Simulation summary

Crystal; Space group; measured; Theory; Result
Ta4BeB7; Cmm2; -; r2SCAN; "density 12.07 g/cm³; E_compound − E_competing phases 32 meV atom⁻¹; cohesion energy 7.29 eV atom⁻¹; DOS at EF 0.22 per eV per atom"
dolomite-type MgCd(CO3)2; -; -; r2SCAN; "density 4.14 g/cm³; E_compound − E_competing phases -6 meV atom⁻¹; cohesion energy 5.37 eV atom⁻¹"
Rb4Mn7As6; C2; -; r2SCAN+rVV10; "density 4.72 g/cm³; E_compound − E_competing phases 78 meV atom⁻¹; cohesion energy 3.23 eV atom⁻¹"
LiMgBN2; I-4m2; LiMgBN2 (tetragonal): density 1.81 g/cm³ (X-ray density); PBE; "density 1.80 g/cm³; E_compound − E_competing phases -13 meV atom⁻¹; cohesion energy 4.91 eV atom⁻¹"
Ta5Ga3C; P63/mcm; -; PBE; "density 13.52 g/cm³; E_compound − E_competing phases -4 meV atom⁻¹; cohesion energy 6.66 eV atom⁻¹; DOS at EF 0.29 per eV per atom"
Ta7C6; R-3; -; PBE; "density 14.28 g/cm³; E_compound − E_competing phases 7 meV atom⁻¹; cohesion energy 8.63 eV atom⁻¹; DOS at EF 0.38 per eV per atom"
Ba2BiH; P4/nmm; -; r2SCAN+rVV10; "density 6.16 g/cm³; E_compound − E_competing phases -46 meV atom⁻¹; cohesion energy 3.38 eV atom⁻¹"
LaThPbSb; Cmm2; -; PBEsol; "density 8.80 g/cm³; DOS at EF 0.28 per eV per atom"
BaPb2Sb2; P-3m1; -; optB86b-vdW; "density 7.00 g/cm³; E_compound − E_competing phases 28 meV atom⁻¹; DOS at EF 0.01 per eV per atom"
KTaS3; P63mc; -; r2SCAN; "density 4.08 g/cm³; cohesion energy 4.81 eV atom⁻¹"
Zr3Ti2Cu3H; P63/mcm; -; r2SCAN; "density 6.78 g/cm³; cohesion energy 4.67 eV atom⁻¹; DOS at EF 0.736 per eV per atom"
ThCr2Si2-type BaRh2As2; I4/mmm; a = 4.053, c = 12.77 Å (tetragonal ThCr2Si2 type, single crystal X-ray diffraction); r2SCAN; "density 7.647 g/cm³; ⟨dNN⟩ 2.644 Å; unit-cell parameter a 4.052 Å; lattice constant c 13.04 Å; mean distance between the rhodium site and the 4 closest atoms 2.448 Å"